Simulation summary

| compound | symmetry | expt. | theory | volume [Å³/atom] |
|---|---|---|---|---|
| O2SeSm2 | P-3m1, #164 | volume = 18.36 Å³/atom (diffraction) | r2SCAN | 18.6 |